Calculated properties

## Pb3Zr2TiO9 (Cm)
r2SCAN meta-GGA results
ε_s: 91.1

## RbTbSe2 (R-3m)
r2SCAN and r2SCAN+rVV10 results
ε_s: 11.4

## matlockite-type strontium chlorofluoride (#129)
r2SCAN meta-GGA results
ε_s: 8.1
experiment: static permittivity 7 (along c)

## delafossite cuprous ferrite (#166)
r2SCAN+U and PBEsol+U results
ε_s: 17.6